DFT results

When MgAu4 [I4/m, #87] is calculated with r2SCAN, the formation energy is -0.3 eV/atom.
When Ti2O3 [Immm] is calculated with r2SCAN+U, the formation energy is -3.1 eV/atom. When Ti2O3 (R-3c) is measured, the formation enthalpy is -1518 kJ/mol (298 K).
When Li2PtH6 [Fm-3m, #225] is calculated with PBEsol, the formation energy is -0.4 eV/atom.
We ran r2SCAN on hexagonal antiperovskite Ba3SbN [P63/mmc] and found that its formation energy is -1.1 eV/atom.
We ran r2SCANh on SrCaTa2Nb2O12 [P-3, #147] and found that its formation energy is -3.2 eV/atom.
We ran rev-vdW-DF2 on Mg2VN3 [C2/c] (remark: doubtful: it includes the strain energy of another functional's geometry) and found that its formation energy is -1.1 eV/atom.
We ran r2SCAN on ZrFe4Be8 [I4/mmm] and found that its formation energy is -0.2 eV/atom.
When ScPd [Pm-3m] is calculated with r2SCAN, the formation energy is -0.9 eV/atom. Experimentally, it has a formation enthalpy of -178.6 kJ/mol, or -0.9255 eV/atom (powder, direct synthesis calorimetry).
When ordered W0.5Mo0.5Rh [Pmm2, #25] is calculated with MACE-MPA-0 (machine-learned potential), the formation energy is -0.2 eV/atom.
We ran r2SCAN on SrZrO3 [R-3c, #167] and found that its formation energy is -3.6 eV/atom. When SrZrO3 (Pnma) is measured, the formation enthalpy is -422.6 kcal/mol (298 K).
When Zn2MnSnO6 [C2, #5] is calculated with r2SCAN+U+rVV10, the formation energy is -1.8 eV/atom.
When BeHg2SeTe2 [Imm2, #44] is calculated with PBEsol, the formation energy is -0.2 eV/atom.
When Ag2HgGeTe2Se2 [Fmm2, #42] is calculated with r2SCAN+rVV10, the formation energy is -0.1 eV/atom.
We ran HSE06+D3(BJ) on La3N2 [R-3m] and found that its formation energy is -1.2 eV/atom.
When ordered Ti5Ta0.5Nb0.5 [C2/m, #12] is calculated with TPSS (remark: doubtful: it includes the strain energy of another functional's geometry), the formation energy is 0.1 eV/atom.
We ran r2SCAN on ZnSc8Hf6N15 [R3m, #160] and found that its formation energy is -2.0 eV/atom.